DFT results

hybrid DFT (HSE06) predicts that TlLaSe2 (space group R-3m) has a theoretical least direct gap of 2.68 eV and a theoretical band gap with spin-orbit coupling of 2.05 eV. DFT (r2SCAN) gives KGaAs (space group P-6m2) a net magnetic moment of 0.0 μB/atom. RPBE predicts that tetragonal KAg (space group P4/mmm) has a density of states within about 0.4 eV of the Fermi level of 0.188 states/eV per atom. DFT (r2SCAN) predicts that trigonal Zn$_{2}$PbAs$_{2}$ (space group P-3m1) has a density of 7.32 g/cm³, an energy above competing phases of -15 meV/atom, a cohesive energy of 2.50 eV/atom and a states at Fermi level of 0.05 per eV per atom. DFT (r2SCAN) predicts that trigonal SbAsTe$_{3}$ (space group P-3m1) has a mean electron effective mass of 0.14 m_e. DFT (r2SCAN) gives orthorhombic Ca$_{3}$Ir$_{2}$Zn$_{2}$Si$_{4}$ (space group Immm) a volume of 19 Å³/atom. DFT-PBE predicts that tetragonal ZrTiHf$_{2}$N$_{4}$ (space group I-4m2) has a density of states within about 0.2 eV of the Fermi level of 0.356 states/eV per atom. DFT (r2SCAN) predicts that AlTi3N2 (space group P63/mmc) has a formation energy of -1.5 eV/atom. an optimally tuned hybrid (PBE-based, with a spin-orbit correction) gives rhombohedral K$_{3}$Au$_{3}$P$_{2}$ (space group R-3m) a theoretical excess of the least direct gap over the band gap, by the optimally tuned hybrid of 0.00 eV. DFT (r2SCAN) predicts that trigonal cesium hexafluorotitanate (space group P-3m1) has a volume of 18 Å³/atom. In the lab, Cs2TiF6 (P-3m1) shows a volume of 18.59 Å³/atom (295 K, diffraction). DFT (r2SCAN) gives LiTaO2 (space group R3m) (remark: without LO-TO splitting) a highest zone-center phonon frequency of 640 cm-1. DFT-PBE predicts that cubic strontium monofluoride (space group Fm-3m) has a density of 3.95 g/cm³, an energy above competing phases of 602 meV/atom, a cohesive energy of 3.73 eV/atom and a states at Fermi level of 0.89 per eV per atom. r²SCAN+D4 gives orthorhombic bismuth sulfoiodide (space group Pmmn) a holes' least distance to the next band, among the states near their edge of 0.00 eV, a hole mass in the lightest direction of 0.22 mₑ, a hole mass in the heaviest direction of 3.89 mₑ and a holes' distance to the next band at their edge of 0.35 eV. DFT (r2SCAN) gives tetragonal TlScF$_{4}$ (space group I4/mcm) a density of 5.40 g/cm³ and a cohesive energy of 5.08 eV/atom. DFT-PBE predicts that trigonal MgZn$_{3}$Te$_{4}$ (space group P3m1) has a hole mass (harmonic mean over directions) of 0.246 m_e. r²SCAN+rVV10 predicts that Na2PdO2 (space group C2/m) has a bulk modulus of 78 GPa. r²SCAN+rVV10 gives trigonal Hg$_{2}$InNbF$_{6}$ (space group P-31m) a volume of 18 Å³/atom. DFT (r2SCAN) predicts that tetragonal Ca$_{3}$ZnN$_{4}$ (space group P4/mmm) has a density of 3.27 g/cm³, a cohesive energy of 4.04 eV/atom and a states at Fermi level of 0.31 per eV per atom. DFT (r2SCAN) gives orthorhombic EuMgF$_{4}$ (space group Cmcm) a theoretical band gap of 0.8 eV. r²SCAN+rVV10 gives rhombohedral Li$_{6}$Al$_{5}$H$_{5}$ (space group R-3m) a net magnetic moment of 0.0 μB/atom. DFT (r2SCAN) gives orthorhombic magnesium alanate (space group Immm) a density of 1.39 g/cm³, an energy above competing phases of 26 meV/atom and a cohesive energy of 2.60 eV/atom. As measured, MgAl2H8 (P-3m1) has a density of 1.1 g/cm³. DFT (r2SCAN) gives PbSb2O6-type CaSb2O6 (space group P-31m) a density of 5.24 g/cm³, an energy above competing phases of -78 meV/atom and a cohesive energy of 4.76 eV/atom. PET-OMat-S (machine-learned potential) gives tetragonal YTiGa (space group P4/nmm) a bulk modulus of 70 GPa. DFT (r2SCAN) predicts that orthorhombic Ho$_{2}$NiSn$_{6}$ (space group Cmmm) (remark: 4f moments left out) has a net magnetic moment of 0.0 μB/atom. DFT-PBEsol gives trigonal Au$_{2}$SnIn (space group P3m1) a lowest optical phonon at the zone centre (negative if imaginary) of 66.28 cm⁻¹. r²SCAN+rVV10 gives NiHfS2Br2 (space group R-3m) (remark: the magnetic order is undecided) a largest atomic moment of 1.53 μB, a magnetisation of 0.17 T and a lead of parallel spins over the best other order of 0.0 meV per magnetic atom. DFT-PBEsol predicts that trigonal GaBP$_{2}$ (space group P3m1) (remark: doubtful) has a static dielectric constant of 11. r²SCAN+D4 gives monoclinic selenium oxybromide (space group P2$_{1}$) a density of 3.71 g/cm³ and an energy above competing phases of 29 meV/atom. Experimentally, it has a density of 3.5 g/cm³ (monoclinic). DFT-PBEsol gives cubic KAg$_{3}$Cl$_{4}$ (space group Pm-3m) (remark: doubtful: the cell and its end members may not have kept one structure) an energy of mixing from AgCl and KCl in the Fm-3m structure of 67.83 meV/atom. DFT-PBEsol predicts that half-Heusler ScPtSb (space group F-43m) has a density of 9.551 g/cm³, a mean distance to the nearest neighbour of 2.734 Å, a lattice constant a of 6.313 Å and a mean distance from the Pt site to its 8 nearest neighbours of 2.734 Å. Experiment gives it a = 6.312 Å (powder). r²SCAN+U gives orthorhombic La$_{2}$NiO$_{4}$ (space group Immm) a largest atomic moment of 1.60 μB, a magnetisation of 0.00 T and a lead of parallel spins over the best other order of -122 meV per magnetic atom. As measured, La2NiO4 (P42/ncm) has an ordered moment of 1.7 μB (for Ni, roughly). r²SCAN+rVV10 predicts that tetragonal AgBi$_{2}$O$_{2}$Br$_{3}$ (space group I4/mmm) has a density of 7.48 g/cm³, a cohesive energy of 3.36 eV/atom and a states at Fermi level of 0.038 per eV per atom.